cubic CsO4Cl (F-43m) by PBEsol -> cell volume per atom 20.2 Å^3/atom [observed: volume = 21.01 Å³/atom (diffraction)]
CdPd2MgSr (I-4m2) by r2SCAN+SOC -> cell volume per atom 22.3 Å^3/atom
Sn2IrLa3 (Pnma) by r2SCAN -> cell volume per atom 30.1 Å^3/atom
CrPmO3 (Pnma) by r2SCAN -> cell volume per atom 11.4 Å^3/atom
BaMg2AuIn (I4mm) by r2SCAN -> cell volume per atom 27.6 Å^3/atom
SnAl7Ir2Ba2 (P2/m) by PBEsol -> cell volume per atom 21.3 Å^3/atom
In3AuAs2Te2 (P-4m2) by PBEsol+D4 -> cell volume per atom 29.8 Å^3/atom
TiInPdTe3 (P21/m) by r2SCAN+rVV10 -> cell volume per atom 25.6 Å^3/atom
BeMg3O4 (I-42m) by r2SCAN -> cell volume per atom 10.4 Å^3/atom
Ba3PI2 (C2/m) by r2SCAN+rVV10 -> cell volume per atom 40.0 Å^3/atom
Ho2Hf2O7 (Fd-3m) by r2SCAN -> cell volume per atom 12.8 Å^3/atom
Ti2IrN (R-3m) by r2SCAN -> cell volume per atom 12.3 Å^3/atom
TiNi7 (Fm-3m) by r2SCAN -> cell volume per atom 11.0 Å^3/atom
WNbSiC3 (P3m1) by r2SCAN+rVV10 -> cell volume per atom 12.4 Å^3/atom
Zr4HfScGe4 (P4/m) by r2SCAN -> cell volume per atom 19.4 Å^3/atom
AlPtY2 (Amm2) by PBEsol -> cell volume per atom 22.9 Å^3/atom